MACE-MPA-0 (machine-learned potential) gives CuBi2S4 (space group C2/m, monoclinic) a formation energy of -0.27 eV/atom.
r2SCAN+rVV10 predicts that MgTi2C (space group R3m) has a formation energy of -0.56 eV/atom.
r2SCAN+rVV10 gives Ag2HgSnTe2Se2 (space group Fmm2, orthorhombic) a formation energy of -0.19 eV/atom.
r2SCAN predicts that Y3TiNi8 (space group R3m, rhombohedral) has a formation energy of -0.32 eV/atom.
HSE06 gives CoAu3Al6 (space group P3m1) (remark: doubtful: it includes the strain energy of another functional's geometry) a formation energy of -0.38 eV/atom.
r2SCAN gives chromium germanium carbide (space group R-3m, rhombohedral) a formation energy of -0.02 eV/atom.
SevenNet-l3i5 (machine-learned potential) gives SrLaRh (space group Cmcm, orthorhombic) a formation energy of -0.53 eV/atom.
r2SCAN predicts that CoPd5Si2 (space group Pmn2_1, orthorhombic) has a formation energy of -0.46 eV/atom.
PBEsol gives Y3Mn3Zn2N2 (space group R-3m, rhombohedral) a formation energy of -0.36 eV/atom.
PET-OMat-S (machine-learned potential) gives Al5S6 (space group C2/m, monoclinic) a formation energy of -0.77 eV/atom.
r2SCAN gives HfCuSi (space group I4/mmm, tetragonal) a formation energy of -0.64 eV/atom.
r2SCAN+U+rVV10 gives K2PbMnCl6 (space group C2/m, monoclinic) a formation energy of -1.79 eV/atom.
r2SCAN predicts that Al6Pb5 (space group R-3c) has a formation energy of 0.29 eV/atom.
r2SCAN-L predicts that TiW3CN3 (space group Pmm2, orthorhombic) has a formation energy of -0.70 eV/atom.
r2SCAN predicts that WCo4Al3 (space group I4/mmm, tetragonal) has a formation energy of -0.40 eV/atom.
r2SCAN+rVV10 predicts that AgPbH2Cl8 (space group P-1, triclinic) has a formation energy of -0.71 eV/atom.
r2SCAN gives gamma′-Pt3Al (spin polarisation off) a formation energy of -0.72 eV/atom. Measurements on Pt3Al (P4/mbm) find a formation enthalpy of -280 kJ/mol (quoted from the de Boer 1988 and Pretorius 1991 compilations).
r2SCAN+rVV10 gives SrCaBiI (space group R-3m) a formation energy of -1.39 eV/atom.
r2SCAN+rVV10 gives Tl9SmTe6 (space group I4/m, tetragonal) a formation energy of -0.58 eV/atom.
LDA predicts that Ti3AlN4 (space group Pm-3m, cubic) has a formation energy of -2.17 eV/atom.
r2SCAN predicts that antiperovskite Sc3InB (space group Pm-3m, cubic) has a formation energy of -0.49 eV/atom.
r2SCAN predicts that CsCdBiBr6 (space group P312, trigonal) has a formation energy of -1.32 eV/atom.
PET-OMAD-S (machine-learned potential) predicts that Ag2ZrSSe2 (space group Cmc2_1, orthorhombic) has a formation energy of -0.61 eV/atom.
r2SCAN+D4 gives C8H6N2O2Te4 (space group P-1, triclinic) (remark: doubtful: it includes the strain energy of another functional's geometry) a formation energy of 0.00 eV/atom.